{"formula": "tetragonal FrRb2TaO4", "sg": "I-42m", "case": "-2% (001) biaxial strain", "xc": "r2SCAN", "remark": "without LO-TO splitting", "highest Γ-point phonon frequency [cm^-1]": 835}
{"formula": "monoclinic AgMn(SeO4)2", "sg": "C2/m", "xc": "GW (G0W0@r2SCAN)", "calculated smallest direct band-gap energy Eg,dir [eV]": 2.15, "calculated Eg^SOC [eV]": 2.07, "renormalisation factor Z at the valence-band maximum": 0.68, "quasiparticle weight at the conduction band minimum": 0.68}
{"formula": "rhombohedral BaSr2Ga4O9", "sg": "R32", "xc": "r2SCAN", "remark": "doubtful", "softest optical mode frequency at q = 0 (negative if unstable) [cm^-1]": -149.0, "average electronic part of the relative permittivity": 4.066, "directionally averaged long-wavelength refractive index": 2.017, "Δn (ne − no)": 0.040}
{"formula": "monoclinic Ag2ZnSiO4", "sg": "P2_1", "xc": "r2SCAN", "average volume per atom [Å^3/atom]": 13.1, "expt.": "Ag2ZnSiO4 (Pc): volume = 12.98 Å³/atom (diffraction)"}
{"formula": "cubic Sn3P4", "sg": "P-43m", "xc": "r2SCAN+rVV10", "magnetization M [Bohr magnetons per atom]": 0.00}
{"formula": "Pb(OH)I", "sg": "Pnma", "xc": "r2SCAN", "stiffness matrix element C44 [GPa]": 10.5, "stiffness matrix element C55 [GPa]": 10.5, "stiffness matrix element C66 [GPa]": 9.7}
{"formula": "stannite-type Cu2CdSiTe4", "xc": "HSE06 with spin-orbit coupling where it matters, at 300 K", "m*_DOS,e (HSE06) [mₑ]": 0.42}
{"formula": "TiMoMn2", "sg": "Fm-3m", "case": "j: 1.1, double counting: fixed, bands: r2scan, kelvin: 600", "xc": "r2SCAN+DMFT at 600 K with J = 1.1 eV and a fixed double counting", "minimum of the magnetic-ion character at the VBM and at the CBM (DMFT, 0 if gapless or if the gap is set by a wide band) [%]": 0.00}